First-principles data

We ran r²SCAN+rVV10 on C16H15BrCl3NO2 [P-1] and found that its electron effective mass is 13.00 mₑ.
When electrons as charge carriers in YScO$_{2}$Se [P2$_{1}$/m] is calculated with r²SCAN with spin–orbit coupling, the peak relaxation-time-normalized power factor at 300 K is 7.5 ×10¹⁰ W/(m K² s), the peak relaxation-time-normalized power factor at 600 K is 21 ×10¹⁰ W/(m K² s) and the peak relaxation-time-normalized power factor at 900 K is 36 ×10¹⁰ W/(m K² s).
We ran r2SCAN meta-GGA on Cu$_{2}$AuGa [I$\bar{4}$m2] and found that its D(E$_{F}$) with spin-orbit interaction is 0.31 per eV per atom.
We ran r²SCAN+rVV10 on ordered PdSe$_{0.5}$S$_{0.5}$ [P$\bar{4}$m2] and found that its crystal density is 6.72 g/cm^3, its formation energy ΔE$_{cp}$ relative to the most competing phases is 53 meV per atom, its cohesion energy is 4.04 eV atom⁻¹ and its DOS at E$_{F}$ is 0.15 per eV per atom.
When Tl2(HF2)2F [P-1] is calculated with r2SCAN meta-GGA, the energy above the ground-state hull is 45 meV per atom, the cohesion energy is 3.29 eV atom⁻¹, the crystal density is 6.02 g/cm^3 and the ΔE$_{f}$ with SOC is -1.788 eV atom⁻¹.
We ran r²SCAN+rVV10 on the (111) LiAgTe surface [F$\bar{4}$3m] and found that its surface energy is 0.3 J m-2.
Experiment gives CaMn2O4 (Pbcm) a volume of 10.64 Å³/atom (2 K, diffraction). When marokite (CaMn$_{2}$O$_{4}$) is calculated with HSE06 hybrid DFT, the atomic volume is 11 Å³/atom.
We ran r2SCAN meta-GGA on CaNi$_{4}$B [P6/mmm] and found that its Ca 3d projected DOS at the Fermi level (states/eV per Ca atom) is 0.13, its Ni 3d projected DOS at the Fermi level (states/eV per Ni atom) is 0.61 and its B 2p projected DOS at the Fermi level (states/eV per B atom) is 0.18.
When Sc6SiS5 [C2/m] is calculated with r2SCAN meta-GGA, the real relative permittivity (n² − k²) at 633 nm is 2.4 and the absorptive part ε$_{2}$ of the complex permittivity for 633 nm light is 3.6.
When Ba$_{2}$NbSbO$_{6}$ [Pmmn] is calculated with r2SCAN meta-GGA, the calculated E$_{gap}$ is 2.4 eV.
We ran r²SCAN shifted to the HSE06 gap on HfOsBe$_{4}$ [F$\bar{4}$3m] and found that its static refractive index n(0) is 5.10, its optical dielectric constant is 26.0, its refractive index n (λ = 589 nm) is 4.60, its direct-transition absorption onset at α = 1 × 10⁴ cm⁻¹ is 0.51 eV, its calculated absorption onset relative to the band gap is 0.02 eV and its direct-transition absorption onset at α = 10 × 10⁴ cm⁻¹ is 0.69 eV.
When K2Ni3Se4 [Fddd] is calculated with r2SCAN meta-GGA, the heat of formation is -0.7 eV atom⁻¹.